alpha-cobalt(0001) surface (P6_3/mmc), 9.9 Å slab by PBEsol → workfunction 5.12 eV [experiment: work function 5.1 eV (hcp, (0001) face, 300 K, photoemission)]
Au3Sn2Sb2(110) surface (C2/m), 4.0 Å slab by r2SCAN → workfunction 4.33 eV
Sc2Cu2Bi (P4/mbm), (101) surface, 10.0 Å film by LDA → workfunction 3.15 eV
SrAu2Sn2(001) surface (P4/nmm), half a plane of Au termination above Sn by r2SCAN → workfunction 4.57 eV
LuNb6Cl18(10-11) surface (R-3), Cl termination above Lu by r2SCAN+rVV10 → workfunction 5.54 eV
Cs5Au6 (P4/mmm), (111) surface by r2SCAN → workfunction 2.25 eV
PtV2Se6(20-1) surface (C2/m) by r2SCAN+rVV10 → workfunction 5.19 eV
NdNi2As2 (I4/mmm), (103) surface, ending in Ni over As by r2SCAN → workfunction 3.94 eV